Computed values

crystal	space group	case	theory	V/N [Å^3/atom]	measured
chalcopyrite MgGeP2	-	at 3 GPa	OFR2	21.0	-
TiW4	I4/m, No. 87	-	LDA	15.3	-
HT-TiPtGe	Pnma	-	PET-OMAD-S (machine-learned potential)	15.3	-
Y12Ni6Zn	Im-3, No. 204	-	r²SCAN	23.9	-
rhombohedral KNbO3	R3m	-4.5% biaxial strain in the (11-20) plane	PET-OMAD-S (machine-learned potential)	12.1	unstrained KNbO3 (P4mm): volume 12.98 Å³/atom (diffraction)
Sb2Se5	Fdd2	-	GGA-PBEsol	38.3	-
Au2InBi	R-3m, No. 166	-	r²SCAN	24.0	-
BaCd2	Imma	-	MACE-MPA-0 (machine-learned potential)	33.1	-
Li3Pd4Al	Im-3m, No. 229	-	GGA-PBEsol	12.9	-
MgCd8	I4/mmm, No. 139	-	SevenNet-l3i5 (machine-learned potential)	22.4	-
Zr2O(AsO4)2	C2/m	-	r²SCAN	14.3	-
Er3InO	Pm-3m	-	r²SCAN	21.5	-